LDA run on ZrFe3Co2 in Imm2 finished: density of states within about 0.4 eV of the Fermi level = 1.248 states/eV per atom, spin polarisation near the Fermi level = -26.67 %, largest spin moment on one atom = 2.569 μB
v2-sregTM run on Pt3Pd3GeSi2 in P3, No. 143 finished: density of states within about 0.4 eV of the Fermi level = 0.217 states/eV per atom
r²SCAN+D3(BJ) run on Mo3VS4Te4 in Pm, No. 6, Te-site Cl (site 3 of 4), 1 in 8 finished: density of states within about 0.4 eV of the Fermi level = 0.465 states/eV per atom
PBEsol run on CrSb2 in Pnn2, +1% uniaxial strain along [100] finished: density of states within about 0.4 eV of the Fermi level = 0.423 states/eV per atom, largest spin moment on one atom = 2.493 μB, energy relative to the unstrained cell = 0.789 meV/atom, uniaxial stress, positive in tension = 1.135 GPa [expt.: unstrained CrSb2 (marcasite, Pnnm): ordered moment 1.94 μB (for Cr, neutron diffraction)]
SG4 run on Pb2AlGaSn2H2 in P3m1, No. 156 finished: density of states within about 0.4 eV of the Fermi level = 0.250 states/eV per atom
HSE06 run on Rh7Sn in Fm-3m, No. 225, Sn-site Sb, 1 in 4 finished: density of states within about 0.4 eV of the Fermi level = 0.740 states/eV per atom
r²SCAN run on TiOsPb in Cmcm, No. 63, on the lattice of TiFePb finished: density of states within about 0.4 eV of the Fermi level = 0.558 states/eV per atom
r²SCAN-L run on Au6AgIn2Sb in Cm, No. 8, neutral missing Au atom (next to 1 Ag, 5 Au, 3 In and 1 Sb), 30-atom cell finished: density of states within about 0.4 eV of the Fermi level = 0.325 states/eV per atom
rev-vdW-DF2 run on Sr2Rh4AgSn3 in P-4m2, No. 115, neutral missing Sn atom (4-fold site), 30-atom cell finished: density of states within about 0.4 eV of the Fermi level = 0.517 states/eV per atom
LDA run on Co4Al5Si in P-1, No. 2 finished: density of states within about 0.4 eV of the Fermi level = 0.576 states/eV per atom
HSE06 run on Hf3TiRh4Si4 in Cm finished: density of states within about 0.4 eV of the Fermi level = 0.496 states/eV per atom
PBEsol run on CrFeB8 in P2/m, No. 10 finished: density of states within about 0.4 eV of the Fermi level = 0.263 states/eV per atom, shear modulus (Hill average) = 245.7 GPa, Young's modulus (Hill average) = 573.7 GPa, highest zone-centre vibration of the computed cell = 962.4 cm⁻¹, energy of mixing from FeB4 and CrB4 in the Pnnm structure = -4.366 meV/atom, Poisson's ratio (Hill average) = 0.167
r²SCAN run on Zr2CuPdAl2 in C2/m, No. 12 (remark: doubtful) finished: density of states within about 0.4 eV of the Fermi level = 0.620 states/eV per atom
rVV10 run on V8TeSe3 in I4mm, No. 107 finished: density of states within about 0.4 eV of the Fermi level = 0.864 states/eV per atom, shear modulus (Hill average) = 31.43 GPa, Young's modulus (Hill average) = 82.04 GPa, highest zone-centre vibration of the computed cell = 314.6 cm⁻¹, energy of mixing from V2Se and V2Te in the P4/nmm structure = 0.964 meV/atom, Poisson's ratio (Hill average) = 0.305
LAK run on Nb3Sb in Pm-3n finished: density of states within about 0.4 eV of the Fermi level = 0.612 states/eV per atom
PBEsol run on CdHg7Te8 in C2/m, No. 12, at 1 GPa finished: density of states within about 0.4 eV of the Fermi level = 0.485 states/eV per atom
WC run on Sr2AgBi in P4/mmm, No. 123, P4/mmm order with 33% unlike pairs finished: density of states within about 0.4 eV of the Fermi level = 0.467 states/eV per atom
PBEsol+SOC run on BaPt4O8 in R-3m (remark: doubtful: a missing or small moment may come from starting with too little spin, or none) finished: density of states within about 0.4 eV of the Fermi level = 0.680 states/eV per atom
LDA run on MgVO3 in R-3, No. 148, spins ferromagnetic finished: density of states within about 0.4 eV of the Fermi level = 0.542 states/eV per atom, spin polarisation near the Fermi level = 82.11 %, largest spin moment on one atom = 0.925 μB
r²SCAN+SOC run on Ca3Zn4 in C2/m finished: density of states within about 0.4 eV of the Fermi level = 0.642 states/eV per atom
PBEsol run on LaScPd2InGa in P2/m, No. 10, 1 + 1 superlattice finished: density of states within about 0.4 eV of the Fermi level = 0.685 states/eV per atom
HSE03 run on HfCu8In3 in P1, No. 1 finished: density of states within about 0.4 eV of the Fermi level = 0.221 states/eV per atom
HSE12s run on K2TiRuO6 in Fm-3m, No. 225, neutral interstitial B atom, 40-atom cell finished: density of states within about 0.4 eV of the Fermi level = 0.259 states/eV per atom
r²SCAN-L run on BaRh2GaAs in I4mm finished: density of states within about 0.4 eV of the Fermi level = 0.356 states/eV per atom